r2SCAN gives YPt3Sb (space group I4mm) a theoretical band gap of 0.00 eV.

r2SCAN predicts that a (1 0 0)-oriented surface of CuAgBaSb$_2$ (space group P4/nmm, No. 129) (4.7 Å film) has a work function of 3.66 eV.

r2SCAN gives BaCa2Mg (space group I4/mmm) a field gradient Vzz (Ba) of -0.41 ×10²¹ V/m², a field gradient's asymmetry (Ba) of 0.00, a quadrupole coupling size (Ba) of 2.36 MHz, a highest NQR line (Ba) of 1.18 MHz, a field gradient Vzz (Mg) of 0.25 ×10²¹ V/m² and a field gradient's asymmetry (Mg) of 0.00.

r²SCAN+rVV10 gives amorphous As$_{41}$Te$_{59}$ (remark: a learned potential made the glass) a density of 5.383 g/cm³, a mean coordination of 2.49, a mean bond length of 2.659 Å and a formation energy of 0.116 eV/atom.

r²SCAN+U gives BaMn$_3$P$_4$O$_{14}$ (space group P2$_1$/c, No. 14) a mean Bader basin volume (Ba) of 24.4 Å³, a mean Bader basin volume (Mn) of 10.3 Å³, a mean Bader basin volume (P) of 2.8 Å³ and a mean Bader basin volume (O) of 15.3 Å³.

r²SCAN+rVV10 predicts that B$_{13}$C$_2$ (01$\bar{1}$2) (R$\bar{3}$m) on a GaN (11$\bar{2}$0) (P6$_3$mc) substrate has a shortest distance across of 1.52 Å and an interface dipole of 0.39 eV.

TM gives L12 Fe$_3$Ge a volume of 11.7 Å³/atom. Experimentally, Fe3Ge (P63/mmc) has a volume of 12.21 Å³/atom (diffraction).

r²SCAN with HSE06 band edges predicts that Al on Sn's site in Cu2MgSnS4 (space group I-42m) has a transition level above valence band (0/-1) of 0.11 eV and a transition level below conduction band (0/-1) of 1.37 eV.

r2SCAN predicts that ordered Mg$_{0.75}$Hg$_{0.25}$S (space group Pmn2$_1$, No. 31) has an energy above hull of 29 meV/atom, a cohesive energy of 3.47 eV/atom, a density of 3.55 g/cm³ and a formation energy with spin-orbit coupling of -1.292 eV/atom.

r²SCAN+rVV10 shifted to the HSE06 gap gives InBiSe$_3$ (space group Cmc2$_1$, No. 36) a refractive index at 589 nm (along a) of 4.19, a refractive index at 589 nm (along b) of 4.33 and a refractive index at 589 nm (along c) of 4.09.

HSE06 predicts that InSrBa (space group F$\bar{4}$3m, No. 216) has an elastic constant C44 of 5.13 GPa, a Poisson's ratio (Hill average) of 0.320, a longitudinal speed of sound in a polycrystal of 2.630 km/s, a transverse speed of sound in a polycrystal of 1.353 km/s and an elastic Debye temperature of 124.0 K.

r2SCAN predicts that the (010) surface of Y6GaTe5 (space group C2/m) (12.8 Å film) has a work function of 2.89 eV.

HSE06 predicts that Pt$_5$Mn$_3$ (space group P2/m, No. 10) has a density of states within about 0.4 eV of the Fermi level of 0.370 states/eV per atom and a largest spin moment on one atom of 4.381 μB.

HSE06 gives a S vacancy in CuAu-ordered AlCuS$_2$ a transition level above valence band (+2/0) of 0.39 eV, a transition level below conduction band (+2/0) of 2.37 eV, a transition level above valence band (0/-1) of 1.72 eV and a transition level below conduction band (0/-1) of 1.03 eV.

HSE06 gives Co$_5$NiMgO$_{12}$ (space group P1, No. 1) a sizes of the largest moments within atomic spheres (Co) of 1.02 μB.

r2SCAN gives AlZn$_3$ (space group Pmmm, No. 47) a volume of 14.9 Å³/atom.